Simulation summary

Task: estimate the r2SCAN+U and HSE06 result for CoPtF₆ [R-3].
Answer: highest infrared-active longitudinal optical mode frequency 642 cm^-1

Q: What does PBEsol give for a substitutional tungsten impurity at the tin site in Cr3Si-type Mo₃Sn (1-in-8 replacement)?
A: The mean density of states in a window of roughly ±0.4 eV centred on EF is 0.661 states/eV per atom.

Task: estimate the r2SCAN result for NdCuIn [P-62m].
Answer: C11 111 GPa, C12 37.1 GPa, C13 72.6 GPa, C33 87.5 GPa and C44 48.5 GPa

Q: What does r2SCAN+rVV10 give for SrPtAuBi2 [P21/m]?
A: The distance between the nearest platinum and bismuth atoms is 2.69 Å, the distance between the nearest gold and bismuth atoms is 2.88 Å and the distance between the nearest strontium and gold atoms is 3.28 Å.

Q: What does r2SCAN give for Cu2Sb-type Mn₂Sb?
A: The partial DOS of Mn 3d states at EF per eV and Mn atom is 0.58, the partial DOS of Sb 5s states at EF per eV and Sb atom is 0.012 and the partial DOS of Sb 5p states at EF per eV and Sb atom is 0.16.

Task: estimate the r2SCAN result for Zr₃Ni₈In [R3m].
Answer: net magnetic moment μ 0.05 Bohr magnetons per atom

Q: What does r2SCAN give for Mg2CuInSe4 [I-42m]?
A: The lowest zone-centre optic mode frequency (negative when imaginary) is 66.69 cm^-1, the lattice thermal conductivity at 300 K, averaged over x, y and z is 6.819 W m⁻¹ K⁻¹, the 300 K lattice thermal conductivity (LTC) transverse to the c axis is 7.266 W m⁻¹ K⁻¹ and the mean phonon thermal conductivity κph at 300 K, excluding phonon-isotope scattering is 6.942 W m⁻¹ K⁻¹.

Task: estimate the r2SCAN+rVV10 result for SrP₂S₆ [C2/c].
Answer: EFG Vzz (Sr) 3.40 ×10²¹ V/m², asymmetry parameter of the electric field gradient at Sr 0.45, magnitude of the Sr quadrupole coupling constant 25.1 MHz, max. NQR freq. (Sr) 4.11 MHz, EFG Vzz (P) -4.04 ×10²¹ V/m² and asymmetry parameter of the electric field gradient at P 0.68

Task: estimate the PBEsol result for Nb₈Ag [I4/mmm] ((001) in-plane biaxial strain of -1%).
Answer: average volume per atom 17.3 Å3/atom

Q: What does r2SCAN give for Y₄Mn₇Ge₆ [Im-3m]?
A: The net magnetic moment μ is 0.00 Bohr magnetons per atom.

Task: estimate the r2SCAN result for Sc₂ZrSi₂ [P4/mbm].
Answer: unscreened free-electron (Drude) plasma energy 2.83 eV, lowest of the three principal unscreened plasma energies 2.73 eV, first (lowest) plasmon energy 16.21 eV, opaque-surface solar absorptance α_sol 48 %, T_vis of a 10 nm film 32 % and spectral extent of optical hyperbolicity 0.00 eV

Task: estimate the r2SCAN+rVV10 result for Y₇P₃ [P6₃mc].
Answer: EFG Vzz (P) -3.06 ×10²¹ V/m² and asymmetry parameter of the electric field gradient at P 0.06

Task: estimate the r2SCAN result for Sc₄PTe₂S [P2/m].
Answer: modulus of elasticity in shear 55.0 GPa, E-modulus 135 GPa, Poisson ratio (ν) 0.23, calculated density 4.78 g/cc, incompressibility K 82.9 GPa and universal anisotropy index A^U 0.42

Q: What does r2SCAN+U give for AgMgCrF₆ [P-31c]?
A: The pressure derivative of the band gap is -82.6 meV/GPa, the calculated dE_g/d ln V is 4.21 eV, the calculated dE_g^dir/d ln V is 4.13 eV, the d ln M/d ln V is 0.02 and the incompressibility K is 50.9 GPa.

Task: estimate the HSE06 result for a (001)-oriented yavapaiite-type BaGe(PO₄)₂ surface [C2/m] (top layer a half layer of Ba, then O, from the bulk band edges).
Answer: VBM depth below vacuum 4.95 eV

Task: estimate the r2SCAN+D3(BJ)-ATM result for 3R-NbSe2 [R3m].
Answer: average volume per atom 22.3 Å3/atom
In experiments on it, the volume is 21.62 Å³/atom (diffraction).

Task: estimate the r2SCAN+SOC result for CB electrons in SrNbVO₆ [P3] (remark: The electrons are so heavy that they may hop rather than move in bands, which the calculation assumes).
Answer: Seebeck coefficient at 900 K and a carrier concentration of 1e+18 cm⁻³ -894 uV/K, Seebeck coefficient at 900 K and a carrier concentration of 1e+19 cm⁻³ -695 uV/K, Seebeck coefficient at 900 K and a carrier concentration of 1e+20 cm⁻³ -497 uV/K and Seebeck coefficient at 900 K and a carrier concentration of 1e+21 cm⁻³ -298 uV/K

Task: estimate the r2SCAN result for HgO [P3221].
Answer: refractive index for light polarized perpendicular to the c axis 2.302 and refractive index nc (E ∥ c) 2.559
In experiments on HgO (yellow, Pnma), the refractive index is 2.37.

Q: What does r2SCAN+rVV10 give for rhombohedral As₂Te₃?
A: The formation enthalpy is 0.01 eV atom⁻¹.
As measured, As2Te3 (C2/m) has a formation enthalpy of -9 kcal/mol, or -0.0781 eV/atom (298 K).

Task: estimate the optB88-vdW result for CaAgSeCl [R-3m] (remark: doubtful: it relaxed to a cell whose proportions differ from the given one's by over 8%).
Answer: lowest zone-centre optic mode frequency (negative when imaginary) 60.14 cm^-1

Q: What does r2SCAN+rVV10 give for the Au(001)/Li₃PO₄(110) interface?
A: The interlayer distance at the interface is 2.27 Å.

Q: What does r2SCAN give for La₂SbTe [R3m]?
A: The product of resistivity and electron mean free path in the ab plane is 20.31 10⁻¹⁶ Ω m² and the c-axis resistivity–mean free path product is 40.92 10⁻¹⁶ Ω m².

Task: estimate the r2SCAN+SOC result for Sr₂ZnN₂ [I4/mmm] (remark: The undoped crystal's own electrons and holes change the coefficient by 10 μV/K or more up to 10¹⁸ per cm³ at 900 K, and the second set's often at heavier doping and lower temperature too. Those values hang on the gap, and on giving electrons and holes the same relaxation time. r2SCAN usually makes a gap too narrow. HSE06 gives these bands a gap of 1.64 eV).
Answer: thermopower S (undoped, a direction, 600 K) 170 uV/K, thermopower S (undoped, a direction, 900 K) 216 uV/K, intrinsic Seebeck coefficient along the c axis at 600 K -1119 uV/K and intrinsic Seebeck coefficient along the c axis at 900 K -854 uV/K

Q: What does r2SCAN give for LaAg2Au2 [I4/mmm]?
A: The calculated band gap is 0.00 eV.

Q: What does PBEsol give for Mn₃FeNi₂ [P4/mmm] ((110) in-plane biaxial strain of +1.5%)?
A: The net magnetic moment μ is 1.99 Bohr magnetons per atom.

Q: What does r2SCAN, Reuss's bound at 300 K give for UFeAl2 [Cmcm]?
A: The r2SCAN Reuss-averaged bulk modulus at 300 K is 97.3 GPa.

Q: What does r2SCAN give for the (101) surface of Ti6Al2N [I4/mmm]?
A: The electron work function is 4.22 eV.

Q: What does r2SCAN give for Ca₂La₂Pd₂CuAg [Cm] (at a pressure of 1 GPa)?
A: The average volume per atom is 24.9 Å3/atom.

Task: estimate the r2SCAN+rVV10 result for C9H24Cl2N2O [P-1].
Answer: average volume per atom 8.8 Å3/atom

Task: estimate the r2SCAN result for KTcF₈ [P4/nmm].
Answer: average Bader charge of K 0.94 e, average Bader charge of Tc 3.12 e and average Bader charge of F -0.51 e

Q: What does r2SCANh give for Sr₂₄W₇AsO₄₈ [P-1] (remark: the magnetic order is undecided)?
A: The net magnetic moment μ is 0.01 Bohr magnetons per atom.

Task: estimate the r2SCAN result for YSc₂Ni₂ [P4/mbm].
Answer: spectral extent of optical hyperbolicity 0.00 eV and average interband contribution to Im(ε) in the 800–2500 nm range 40